Simulation summary

3R-MoSSe (R3m) / GGA-PBE / computed bandgap 0.67 eV [observed: MoSSe (P3m1): optical gap 1.68 eV (film, 1 layer, photoluminescence)]